{"compound": "non-crystalline HfO₂-Lu₂O₃-ZrO₂ (molar ratio 78.4:13.6:8)", "method": "r2SCAN+rVV10", "remark": "a learned potential made the glass; this method failed its lab check; its conductivities tend to be low", "Allen-Feldman thermal conductivity (600 K) [W/(m K)]": 0.926}
{"compound": "NiAs-type RhTe(101̄0) on top of orthorhombic Pb₃O₄(100)", "method": "r2SCAN+rVV10", "shortest distance across [Å]": 2.77, "interface dipole [eV]": -0.07}
{"compound": "Pnma HfSi(001) on P42/mnm ZnF2(100)", "method": "r2SCAN+rVV10", "remark": "this method failed a lab check: work of separation", "work of separation [J/m²]": 1.41}
{"compound": "monoclinic AlNi₄Ge₃", "space_group": "Cm", "method": "r2SCAN meta-GGA", "mean Bader charge (Ni) [e]": -0.54, "mean Bader charge (Al) [e]": 1.87, "mean Bader charge (Ge) [e]": 0.10}
{"compound": "tetragonal Ga₂Th₃", "space_group": "P4/mbm", "method": "r2SCAN meta-GGA", "volume [Å³ per atom]": 27, "measured": "volume 27.03 Å³/atom (diffraction)"}
{"compound": "ScZrCSe", "space_group": "P63mc", "method": "r2SCAN meta-GGA", "states at the Fermi level per eV per atom of its element (Sc 3d)": 0.69, "states at the Fermi level per eV per atom of its element (Zr 4d)": 0.85, "states at the Fermi level per eV per atom of its element (C 2p)": 0.10, "states at the Fermi level per eV per atom of its element (Se 4p)": 0.085}
{"compound": "tetragonal PaCoON", "space_group": "P4/mmm", "method": "r2SCAN meta-GGA", "reflectance (450 nm) [%]": 33, "reflectance (550 nm) [%]": 35, "reflectance (633 nm) [%]": 30, "reflectance (650 nm) [%]": 30}
{"compound": "monoclinic SnCdSbP", "space_group": "Cc", "system": "calculated at 600 K", "method": "r2SCAN+rVV10", "median free path (heat carriers) [nm]": 97, "median speed (heat carriers) [km/s]": 2.0, "median lifetime (heat carriers) [ps]": 47}
{"compound": "triclinic VBiEuO₅", "space_group": "P1̄", "method": "r2SCAN meta-GGA", "magnetisation [T]": 0.66, "spin polarisation at Fermi level [%]": 100}
{"compound": "monoclinic NbAcCa₂O₆", "space_group": "Pc", "method": "r2SCAN meta-GGA", "nearest neighbours (Nb–O) [Å]": 1.98, "nearest neighbours (Ca–O) [Å]": 2.27, "nearest neighbours (Ac–O) [Å]": 2.46}
{"compound": "orthorhombic Ru₃Mo", "space_group": "Pmm2", "method": "r2SCAN meta-GGA", "colour CIELAB (L*)": 85, "colour CIELAB (a*)": 0.00, "colour CIELAB (b*)": -2, "colour CIELAB (C*)": 2}
{"compound": "tetragonal zinc silicate (Zn₂SiO₄)", "space_group": "I4̄2m", "system": "(101)-oriented surface, outermost layer O, subsurface Zn", "method": "r2SCAN meta-GGA", "tensile surface stress averaged over directions [N/m]": -0.8}
{"compound": "tetragonal VScGe", "space_group": "P4/nmm", "method": "r2SCAN meta-GGA", "electrons per atom (filled shells, Sc 3d)": 1.9, "band centre from the Fermi level (filled shells, Sc 3d) [eV]": -1.75, "electrons per atom (filled shells, V 3d)": 4.0, "band centre from the Fermi level (filled shells, V 3d) [eV]": -1.46, "electrons per atom (filled shells, Ge 4s)": 1.4, "band centre from the Fermi level (filled shells, Ge 4s) [eV]": -9.02}
{"compound": "K8BC7", "space_group": "C222", "system": "close pair", "method": "r2SCAN meta-GGA", "net spin moment of the cell [μB]": 2, "largest spin moment on one atom [μB]": 0.299, "interaction energy of the pair (negative for attraction) [eV]": -0.869}
{"compound": "orthorhombic Zn₂AuAgCa", "space_group": "Imm2", "method": "r2SCAN meta-GGA", "elastic constant (C11) [GPa]": 75.6, "elastic constant (C12) [GPa]": 61.9, "elastic constant (C13) [GPa]": 67.8, "elastic constant (C22) [GPa]": 75.3, "elastic constant (C23) [GPa]": 65.0, "elastic constant (C33) [GPa]": 116}
{"compound": "tetragonal In₃CuSr", "space_group": "I4mm", "system": "substitutional Ag on the Cu site, substitution level 1/5", "method": "r2SCAN meta-GGA", "density of states within about 0.4 eV of the Fermi level [states/eV per atom]": 0.376}